{"formula": "Ti10Ge3Sb3", "sg": "P-62m, #189", "xc": "DFT (r2SCAN)", "net magnetization [T]": 0.074, "spin polarisation P(EF) [%]": 12}
{"formula": "NbBaSbO6", "sg": "P-31c, #163", "case": "H_i, in the growth that favours it most", "xc": "r²SCAN with HSE06 band edges", "remark": "further charges may be stable", "defect formation energy of the +1 charge state for EF at the valence band edge [eV]": -2.53, "defect formation energy of the 0 charge state for EF at the valence band edge [eV]": 1.02, "defect formation energy of the -1 charge state for EF at the valence band edge [eV]": 5.33}
{"formula": "In2Ba2O5", "sg": "P4/mmm, #123", "xc": "MACE-MPA-0 (machine-learned potential)", "average volume per atom [Å3/atom]": 17, "observed": "In2Ba2O5 (Ima2): volume = 16.97 Å³/atom (diffraction)"}
{"formula": "non-crystalline La2Si2O7", "case": "S_O, mean over sites", "xc": "hybrid DFT (HSE06)", "remark": "this method missed its lab check; a learned potential made the glass", "vertical level position in the gap measured from EV, charge change +2 to +1 [eV]": 5.10, "vertical defect level below Ec, charge state +2 to +1 [eV]": 0.79, "vertical level position in the gap measured from EV, charge change +1 to 0 [eV]": 3.23, "vertical defect level below Ec, charge state +1 to 0 [eV]": 2.59, "vertical level position in the gap measured from EV, charge change -1 to 0 [eV]": 4.04, "vertical defect level below Ec, charge state -1 to 0 [eV]": 1.80}
{"formula": "VYbLi2F8", "sg": "I-4, #82", "xc": "hybrid DFT (HSE06)", "calculated Eg [eV]": 4.2}
{"formula": "amorphous ZrO2 covered by crystalline Zr3Mg", "xc": "r²SCAN with HSE06 band edges", "remark": "a learned potential made the glass; doubtful", "hole injection barrier [eV]": 4.249}
{"formula": "Hf2AlN MAX phase", "sg": "P63/mmc", "xc": "DFT (r2SCAN)", "average volume per atom [Å3/atom]": 16}
{"formula": "TlSmSe2", "sg": "R-3m", "xc": "r²SCAN+rVV10", "remark": "4f levels left out", "ΔE_hull [meV per atom]": 0.0, "mass per unit volume [g/cc]": 7.20, "spin-orbit-corrected formation energy per atom [eV/atom]": -1.564, "observed": "TlSmSe2 (monoclinic): density = 6.94 g/cm³ (X-ray)"}